h-Fe3O4 (space group Cmcm), O-site As (site 2 of 3), 1 in 24
functional: GGA-PBEsol
remark: doubtful: the cells may differ in a second way, such as a distortion that only some of them made, so their differences needn't come from the stated change
lattice constant a: 2.711 Å
unit-cell parameter b: 9.968 Å
cell length c: 9.963 Å
average distance from the impurity site to the 4 nearest atoms: 2.223 Å
change in cell volume per atom: 2.992 %

GeMo2Te5 (space group R3m)
functional: HSE
calculated band gap: 0.36 eV

Ga3Al3P5Sb (space group Cm), Al-site Ge (site 1 of 3), 1 in 9
functional: PET-MAD-S 1.6+D3(BJ) (machine-learned potential)
substitution energy E_sub: 1.49 eV

Ca3Ga4O9 (space group Cmm2), holes
functional: HSE06+SOC
remark: The holes are so heavy that they may hop rather than move in bands, which the calculation assumes
Seebeck coefficient at 900 K and a carrier concentration of 1e+18 cm⁻³: 775 μV K⁻¹
Seebeck coefficient at 900 K and a carrier concentration of 1e+19 cm⁻³: 577 μV K⁻¹
Seebeck coefficient at 900 K and a carrier concentration of 1e+20 cm⁻³: 379 μV K⁻¹
Seebeck coefficient at 900 K and a carrier concentration of 1e+21 cm⁻³: 187 μV K⁻¹

NaS2 (space group I-42d), S-site P, site 16e at 0.12 0.65 0.65
functional: DD-RSH-CAM
E(+/0) - E_VBM: 1.24 eV
E_CBM - E(+/0): 2.85 eV
E(0/−) - E_VBM: 1.97 eV
E_CBM - E(0/−): 2.12 eV

Zr2Rh3Si4 (space group Cmce)
functional: r²SCAN
lightness (L*): 76
CIELAB a*: -1
b* coordinate in CIELAB colour space: 6
C*_ab: 6

Li7MgCu4Ge4 (space group P-43m), wavelength: 633, thickness: 10
functional: PBEsol, for the best-conducting or the mean polarisation
lowest plasmon energy for the electric field along the most conductive direction or averaged over directions: 1.93 eV

BiSb3Te6 (space group R-3m), CB electrons
functional: HSE06+SOC
(S²σ/τ)_max at T = 300 K: 5.2 ×10¹⁰ W/(m K² s)
(S²σ/τ)_max at T = 600 K: 11 ×10¹⁰ W/(m K² s)
(S²σ/τ)_max at T = 900 K: 22 ×10¹⁰ W/(m K² s)

Sc3CoAl3Si2 (space group P-62m)
functional: HSE
c33: 221.1 GPa
c44: 116.2 GPa
highest zone-center phonon frequency of the computed cell: 388.3 cm^-1
ν_H: 0.181
polycrystalline longitudinal elastic wave velocity v_l: 8.039 km s⁻¹
polycrystalline transverse sound velocity: 5.019 km s⁻¹

Ba2Ga2SiO7 (space group P21), CB electrons
functional: r2SCAN+SOC
Seebeck coefficient at 300 K and a carrier concentration of 1e+18 cm⁻³: -381 μV K⁻¹
Seebeck coefficient at 300 K and a carrier concentration of 1e+19 cm⁻³: -192 μV K⁻¹
Seebeck coefficient at 300 K and a carrier concentration of 1e+20 cm⁻³: -58 μV K⁻¹

Sr6Ga2RuO12 (space group C2/m)
functional: r²SCAN
Ru quadrupolar coupling constant C_Q (absolute value): 128 MHz
highest nuclear quadrupole resonance frequency of ruthenium: 36.8 MHz

EuCuAs (space group P63/mmc), (10-12) surface, ending in CuAs over 2 Eu
functional: r²SCAN
surface energy σ: 0.91 J m⁻²

Li2AgIrCl8 (space group P-1)
functional: r²SCAN
total magnetic moment per atom: 0.04 μB/atom

kingite (Al3(PO4)2F3·7H2O)
functional: r2SCAN+SOC
spin-splitting energy ΔE (VB): 0.00 meV
k-linear spin-splitting coefficient of the valence band: 0.00 eV Å
conduction band spin-splitting energy: 0.00 meV
spin-splitting strength α in the conduction band: 0.00 eV Å

FeCo2Si (space group P4/mmm)
functional: SevenNet-0 (machine-learned potential)
remark: doubtful: it relaxed to a cell whose proportions differ from the given one's by over 8%
ΔE_f: -0.33 eV atom⁻¹
experimental value: FeCo2Si (Fm-3m): formation enthalpy = -154 kJ/mol (powder, 298 K, high-temperature direct synthesis calorimetry)

C10H12ClN3O3S (space group Cc)
functional: r2SCAN+rVV10
electron DOS effective mass: 8.9 m0
conduction band effective density of states N_c at 300 K: 6.6e+20 cm^-3
CB1–CB2 separation: 0.00 eV
hole effective mass m_p*: 5.5 m0
hole DOS mass m_dh: 5.3 m0
N_V (300 K): 3.1e+20 cm^-3

Y3NiPt2Zn3 (space group P-62m)
functional: r²SCAN
plasma frequency: 4.0 eV
Fermi velocity v_F (rms): 0.40 ×10⁶ m/s
electron–phonon coupling-weighted log-average phonon energy ħω_log: 12 meV
coupling-weighted RMS phonon energy: 14 meV
λ⟨(ħω)²⟩: 110 meV²
phonon energy ħω where cumulative λ(ω) reaches λ/2: 12 meV

KNaZn2As2 (space group P-3m1)
functional: r2SCAN+D3(BJ)
calculated minimum vertical band gap: 0.950 eV

ordered In0.5Al0.5Sb (space group P-4m2), Al-site Si
functional: r2SCAN+rVV10 with HSE06 band edges
300 K emission peak width (FWHM) for capture of a VBM hole by the 0 charge state: 0.19 eV

Y5GaS9 (space group P-1)
functional: r2SCAN+rVV10
energy spacing of the two uppermost valence bands: 0.05 eV

MgTiTeO6 (space group P-31c)
functional: r²SCAN
linear pressure coefficient of E_g: 5.1 meV/GPa
calculated change in band gap per unit volumetric strain: -0.62 eV
calculated logarithmic volume derivative of the minimum direct bandgap: -0.76 eV
incompressibility K: 121 GPa

Fe7Mn (space group Cmmm)
functional: MACE-MPA-0 (machine-learned potential)
ΔE_f: 0.02 eV atom⁻¹

K3CoF6 (space group C2/m)
functional: r2SCAN+U
Bader volume averaged over K sites: 19.6 Å^3
Bader volume averaged over Co sites: 7.2 Å^3
Bader volume averaged over F sites: 16.1 Å^3

BaY3Al8 (space group P3m1)
functional: OFR2
ΔE_f: -0.43 eV atom⁻¹